According to r²SCAN, La₂In₃Ge₃ (Pmmm) has a V_zz(La) of 3.94 ×10²¹ V/m², a η_Q(La) of 0.66, an unsigned quadrupole coupling constant (QCC) of La of 19.6 MHz and a highest ν_NQR(La) of 4.01 MHz.
According to r²SCAN, Ca₃Au₈Bi (P3m1) has an absorptive part of the interband relative permittivity at 0.5 eV of 76, an absorptive part of the interband relative permittivity at 0.75 eV of 84, an absorptive part of the interband relative permittivity at 1 eV of 60, an absorptive part of the interband relative permittivity at 1.25 eV of 39, an absorptive part of the interband relative permittivity at 1.5 eV of 25 and an absorptive part of the interband relative permittivity at 2 eV of 15.
At the r²SCAN+rVV10 level, SnTeSe (C2/m) (at 300 K) shows a median group velocity v_g of the heat carriers in the most thermally resistive direction of 0.95 km s⁻¹ and a median heat-carrier lifetime in the least thermally conductive direction of 38 ps.
At the r²SCAN level, CaAu₂In (Fm3̄m) shows a real part of the dielectric function at 633 nm of -21 and an imaginary relative permittivity (2nk) at 633 nm of 6.9.
According to r²SCAN with HSE06 band edges, Al on Zn's site in Zn5Se4S (R3m) (site 3a at 0 0 0.2, in the growth that favours it most) has a formation energy (E_F = E_g/2) of -0.09 eV.
According to HSE06, Hf₃SSe₃Te₂ (Cm) (remark: doubtful) has a calculated electronic band gap of 0.25 eV.
At the r²SCAN level, Cd₄PbS₄Se (R3m) shows a hole effective mass (harmonic mean over directions) of 0.966 mₑ.
According to r²SCAN, Ni₅RuRh₆ (Cmmm) has a ρλ along the worst axis of 8.22 ×10⁻¹⁶ Ω m² and a transport spin polarisation of -14 %.
At the r²SCAN level, SrAg₂In₃ (C2/m) shows an electronic density of states at the Fermi level N(E_F) of 0.33 per eV per atom.
According to r²SCAN, MgV₂O₆ (C2/c) has an average on-site force constant of Mg of 132 N/m, an average on-site force constant of V of 780 N/m and an average on-site force constant of O of 265 N/m.
At the Meep, on r²SCAN with the gap of HSE06 level, Zr₂Ru₃Sb₂ (R3m) shows a wire-grid extinction ratio (ER) at λ = 365 nm of 53.9 dB and a transmittance of the wire-grid polariser at a wavelength of 365 nm of 58 %.
According to r²SCAN, NbVCrRu (P4mm) has a reflectivity (450 nm) of 58 %, a reflectivity (550 nm) of 60 %, a reflectivity (633 nm) of 62 % and a reflectivity (650 nm) of 61 %.
According to r²SCAN+rVV10, Ba₈AgN₂ (C2/m) has a cell volume per atom of 52.3 Å^3/atom.
At the r²SCAN level, chalcopyrite MgGeAs₂ shows a 4s orbital population per Ge atom (occupied states) of 1.3, a Ge 4s-band center vs. VBM (occupied states) of -9.29 eV, a 4p orbital population per Ge atom (occupied states) of 2.4, a 4s orbital population per As atom (occupied states) of 1.7, an As 4s-band center vs. VBM (occupied states) of -10.50 eV and a 4p orbital population per As atom (occupied states) of 4.0.
At the HSE06 + SOC level, holes in ZnSbF7 (Imma) shows a peak thermoelectric power factor per relaxation time at 300 K of 7.9 ×10¹⁰ W/(m K² s), a peak thermoelectric power factor per relaxation time at 600 K of 17 ×10¹⁰ W/(m K² s) and a peak thermoelectric power factor per relaxation time at 900 K of 23 ×10¹⁰ W/(m K² s).
At the r²SCAN level, SrSnO₃ (011) (Imma) (terminated by half a layer of O, with Sr beneath, from the bulk band edges) shows a surface electron affinity (EA) of 2.70 eV.
At the r²SCAN level, ScMg₂Ag (111) (F4̄3m) (Mg-terminated, with Mg and Ag beneath) shows a work function of 2.93 eV.
According to r²SCAN, Ba2AgAu (Amm2) has a L* value of 72, a color coordinate a* of 6, a CIELAB b* of -1 and a CIELAB chroma C* of 6.
According to GW (G₀W₀@r²SCAN), Sr7Hf(BO3)6 (R-3) has a calculated electronic band gap of 7.31 eV.
According to r²SCAN+rVV10, C₁₄H₃₂N₂O₈P₂ (P1̄) has a CBM effective mass of 3.20 mₑ.
At the HSE06 + SOC level, electrons in Ag₂Al₂GeO₆ (C2/m) shows a thermoelectric power (TEP) at 300 K with doping of 1e+18 per cubic centimetre of -416 uV/K, a thermoelectric power (TEP) at 300 K with doping of 1e+19 per cubic centimetre of -225 uV/K and a thermoelectric power (TEP) at 300 K with doping of 1e+20 per cubic centimetre of -76 uV/K.
At the HSE06 level, the neutral point defect Scᵢ in Sc₈FeCu₂ (C2/m) (33-atom supercell, referenced to the pure elements) (remark: doubtful: it includes the strain energy of another functional's geometry) shows a formation energy of 3.31 eV.
At the HSE06 level, BaInOsO₆ (P312) shows a maximum absolute local magnetic moment on Os (atomic-sphere integration) of 0.43 Bohr magnetons.
According to r²SCAN shifted to the HSE06 gap, SrCo₄In₂Ge₄ (I4̄2m) has a long-wavelength refractive index of 5.48, a high-frequency dielectric constant ε_∞ of 30.0, a n(589 nm) of 4.49, a long-wavelength birefringence of 0.424, a Δn at 589 nm of 0.288 and an energy at which direct absorption first reaches 1 per micrometre of 0.67 eV.
At the r²SCAN level, Sc2Au4ZnIn (R-3m) shows a 5s orbital population per In atom (occupied states) of 1.3, a band center ε_5s − E_F of occupied In states of -6.21 eV, a 5p orbital population per In atom (occupied states) of 2.8 and a band center ε_5p − E_F of occupied In states of -3.41 eV.
According to r²SCAN, MgAg7Zn2Sb2 (Cmmm) has a cell volume per atom of 18.8 Å^3/atom.
According to r²SCAN, LaPdAgGe2 (I-4m2) has an unsigned quadrupole coupling constant (QCC) of Ge of 26.1 MHz and a highest ν_NQR(Ge) of 4.34 MHz.
At the r²SCAN level, MgPt5Zn4 (P4/mmm) shows a single-crystal elastic constant C11 of 310 GPa, a single-crystal elastic constant C12 of 95.3 GPa, a single-crystal elastic constant C13 of 156 GPa, a single-crystal elastic constant C33 of 223 GPa, a single-crystal elastic constant C44 of 87.5 GPa and a single-crystal elastic constant C66 of 63.9 GPa.
At the r²SCAN level, ZrV4Ru5 (P4/mmm) (remark: metallic, and in good metals electrons carry most of the heat) shows a K/G of 2.58, a longitudinal speed of sound of 6.13 km s⁻¹, a shear sound velocity of 3.10 km s⁻¹, a Debye sound velocity v_D of 3.47 km s⁻¹, a Debye temp. of 427 K and a minimum lattice contribution to the thermal conductivity of 1.2 W/mK.
At the r²SCAN level, Zn2Pt2GeO8 (C2/m) (temperature: 300) shows a LTC in the direction of easiest heat flow at 300 K from the phonon Boltzmann equation at the r2SCAN level of 33.26 W/mK, a mean κ_lat at 300 K with no phonon–isotope scattering (r2SCAN phonon BTE) of 25.03 W/mK, a four-phonon scattering rate of heat-carrying phonons normalized to their total rate at 300 K (Boltzmann equation, r2SCAN functional) of 7.3 %, a Λ at κ_cum/κ_L = 0.5 (r2SCAN phonon BTE, 300 K) of 178.8 nm, an a-axis lattice thermal conductivity at 300 K (r2SCAN, phonon BTE) of 33.25 W/mK and a phonon thermal conductivity along b at 300 K from r²SCAN Boltzmann transport calculations of 32.78 W/mK.
At the r²SCAN level, ScAsTe (P4/nmm) shows an unsigned quadrupole coupling constant (QCC) of As of 197 MHz, a highest ν_NQR(As) of 98.4 MHz, a V_zz(Te) of 8.02 ×10²¹ V/m² and a η_Q(Te) of 0.00.
According to r²SCAN, brenkite (Ca₂(CO₃)F₂) has a cell volume per atom of 11.7 Å^3/atom. When it is measured, the volume is 11.82 Å³/atom (diffraction).